Simulation summary

β-cristobalite SiO2 in I-42d by PBEsol => shear modulus (VRH average) 28.29 GPa, Young's modulus (Voigt–Reuss–Hill average) 59.03 GPa, C<sub>11</sub> 81.86 GPa, C<sub>12</sub> -41.90 GPa, C<sub>13</sub> 12.91 GPa, C<sub>33</sub> 82.18 GPa; vs measured: SiO2 (P3121): shear modulus 44.3 GPa (295 K, Voigt-Reuss-Hill average of measured elastic constants); SiO2 (amorphous, fused silica): Young's modulus 72 GPa (fibre)
Sc<sub>3</sub>HfCu<sub>2</sub> in P4/mmm, no. 123 by PET-OMat-S (machine-learned potential) => shear modulus (VRH average) 38.10 GPa, Young's modulus (Voigt–Reuss–Hill average) 99.00 GPa, C<sub>11</sub> 123.4 GPa, C<sub>12</sub> 59.45 GPa, C<sub>13</sub> 65.86 GPa, C<sub>33</sub> 111.0 GPa
SrPbF<sub>4</sub> in R-3m, no. 166 by PET-MAD-S 1.6 (machine-learned potential) => shear modulus (VRH average) 29.91 GPa, Young's modulus (Voigt–Reuss–Hill average) 79.12 GPa, C<sub>11</sub> 115.1 GPa, C<sub>12</sub> 54.07 GPa, C<sub>13</sub> 54.74 GPa, C<sub>33</sub> 111.4 GPa
Li2MgI4 in Cmmm by PET-OMAD-S+D3(BJ) (machine-learned potential) => shear modulus (VRH average) 15.80 GPa, Young's modulus (Voigt–Reuss–Hill average) 38.58 GPa, isotropic Poisson ratio (VRH) 0.221, longitudinal wave speed c<sub>L</sub> in a polycrystal 3.032 km/s, aggregate shear-wave velocity V<sub>S</sub> 1.815 km/s, Θ<sub>D</sub> (elastic) 199.3 K
Pt<sub>3</sub>Ag<sub>2</sub>Cu in P-3m1, no. 164 by EAM (force field) => shear modulus (VRH average) 53.60 GPa, Young's modulus (Voigt–Reuss–Hill average) 146.5 GPa, C<sub>11</sub> 327.6 GPa, C<sub>12</sub> 181.7 GPa, C<sub>13</sub> 127.9 GPa, C<sub>33</sub> 200.9 GPa
BaSrZnGe in Amm2 by PET-OMat-S (machine-learned potential) => shear modulus (VRH average) 11.59 GPa, Young's modulus (Voigt–Reuss–Hill average) 29.56 GPa, isotropic Poisson ratio (VRH) 0.276, longitudinal wave speed c<sub>L</sub> in a polycrystal 2.877 km/s, aggregate shear-wave velocity V<sub>S</sub> 1.601 km/s, Θ<sub>D</sub> (elastic) 164.9 K
RbHg4Bi3 in P4/mmm by SevenNet-l3i5 (machine-learned potential) => shear modulus (VRH average) 4.97 GPa, Young's modulus (Voigt–Reuss–Hill average) 14.06 GPa, C<sub>11</sub> 37.05 GPa, C<sub>12</sub> 25.00 GPa, C<sub>13</sub> 23.88 GPa, C<sub>33</sub> 31.08 GPa